Calculations on the Ge(111)/YGe interface with r2SCAN yield a specific interfacial energy of 0.66 J m⁻².
As measured, Sr(NO3)2 (Pa-3) has a = 7.781 Å (293 K, diffraction). With r2SCAN, we obtain for Sr(NO3)2 in Pa-3 a lattice parameter a of 7.769 Å.
With HSE06, we obtain for Eu4As2O in I4/mmm a theoretical bandgap E_g for a single spin orientation of 1.78 eV.
With r2SCAN, we obtain for Sc4Mg5Zr4 in #87 an average QTAIM atomic volume of Sc of 19.5 Å^3, an average QTAIM atomic volume of Mg of 20.3 Å^3 and an average QTAIM atomic volume of Zr of 31.5 Å^3.
When InAs (zincblende, F-43m) is measured, the band gap is 0.35 eV (300 K). With WC, we obtain for rock-salt InAs in Fm-3m a theoretical E_gap of 0.00 eV.
Calculations on IrGa2 in Fm-3m with r2SCAN+rVV10 yield a volumetric mass density of 10.95 g/cm³, a formation energy with respect to competing phases of 92 meV/atom, a cohesive energy of 4.96 eV/atom and a density of states at the Fermi energy of 0.41 per eV per atom.
Calculations on C18H18N4O8S2Zn in #2 with r2SCAN+rVV10 yield a first-order pressure coefficient of the electronic gap of -75.5 meV/GPa, a theoretical dE_g/d ln V of 1.50 eV, a theoretical volume deformation potential of the minimum direct band gap of 1.70 eV and an incompressibility K of 19.9 GPa.
Calculations on CdGaIO6 in P-31c with r2SCAN yield an average QTAIM atomic volume of Cd of 14.5 Å^3, an average QTAIM atomic volume of Ga of 7.0 Å^3, an average QTAIM atomic volume of I of 8.4 Å^3 and an average QTAIM atomic volume of O of 13.2 Å^3.
With r2SCAN+rVV10, we obtain for Ca3Bi2 in P-3m1 a hole effective mass m_h* in the (001) plane of 1.3 mₑ and a hole mass parallel to the c-axis of 0.13 mₑ.
Calculations on BaLa2Mg2In2 in R-3m with r2SCAN yield an interband ε_2 at 3 eV of 8.7 and an interband ε_2 at 5 eV of 4.7.
With r2SCAN, we obtain for Bi2ZnO6 in #136 (temperature: 300, grain: 50) a 4ph scattering rate Γ_4ph normalised by the total rate for heat-carrying modes at 300 K (BTE with r2SCAN force constants) of 7.3 %, a phonon mean free path at which the normalized cumulative κ_L reaches 0.5 (BTE with r2SCAN, T = 300 K) of 31.7 nm and a κ_L/κ_L,bulk for a grain size of 50 nm (r2SCAN, 300 K) of 58 %.
Calculations on LaInCu2O4 in #164 (constrained to the LaYCu2O4 lattice) with HSE06 yield a theoretical E_gap of 1.41 eV.